Crystal  Symmetry  Case  Method  Result  observed
BiLi6Sb  P4/mmm, no. 123  1 + 1 superlattice  DFT (PBEsol)  conduction-band effective mass 0.34 m_0  -
L12 In3Y  -  -  DFT (PBE)  average DOS within approximately ±0.2 eV of the Fermi level 0.449 states/eV per atom; Fermi-surface average of vF 7.382 10⁵ m/s  -
Fe3Cs4F10  Cmce, no. 64  -  r2SCAN+U  net magnetic moment μ 0.00 μB per atom  -
ZnPt3Hf3Sb2  Imm2, no. 44  -  hybrid DFT (HSE06)  computed E_gap 0.97 eV  -
Y(BH4)Br2  C2/c  -  r2SCAN+rVV10  volume 16.6 Å^3/atom  -
Al3Zn3Lu4Eu2  I4/mmm, no. 139  -  DFT (r2SCAN)  maximum on-site magnetic moment 6.87 μ_B; saturation magnetization 0.00 T; absolute value of the spin polarization at EF 0.0 %; min(E_non-FM) − EFM -11 meV per magnetic atom  -
tetragonal barium dioxide  -  -2.4% biaxial strain in the (001) plane  DFT (r2SCAN)  volume 16.0 Å^3/atom  unstrained BaO2 (I4/mmm): volume 16.33 Å³/atom (diffraction)
GaScN2  P3m1, no. 156  +3.6% shear strain between [11-20] and [0001]  DFT (PBE)  computed min. direct gap 2.420 eV  -
WMoCAl  P3m1, no. 156  on the lattice of WMoCSi  DFT (PBEsol)  intrinsic resistivity at 300 K 28.4 μΩ-cm  -
CrB-type AlHf  Cmcm, no. 63  -  DFT (r2SCAN)  formation energy -0.45 eV atom⁻¹  formation enthalpy -79.79 kJ/mol, or -0.4135 eV/atom (direct synthesis calorimetry)
MnP-type PdSi  Pnma  -  DFT (r2SCAN)  formation energy -0.51 eV atom⁻¹  formation enthalpy -57.7 kJ/mol, or -0.299 eV/atom (298 K)
rock-salt YS  Fm-3m  -  linear response in PBEsol  electron-phonon coupling strength 0.59  -
ZnSe:Li (15% ZnTe, [Li] = 10^18.2 cm⁻³, growth temperature 1000 °C, anion share 0.9)  -  -  VASP (PBEsol with hybrid band edges)  acceptor level EA 0.0764 eV  -
ArBiCl3  R3m, no. 160  -  r2SCAN+rVV10  volume 31.6 Å^3/atom  -
Zn3SeS2  Cmc21, no. 36  -  hybrid DFT (HSE06)  computed Eg (direct) 2.72 eV; ρ 4.47 g/cm^3; E_hull (compound itself excluded from the hull) 12 meV per atom  -
Co2Rb3O5  Cm, no. 8  -  r2SCAN+U  computed E_gap 1.61 eV  -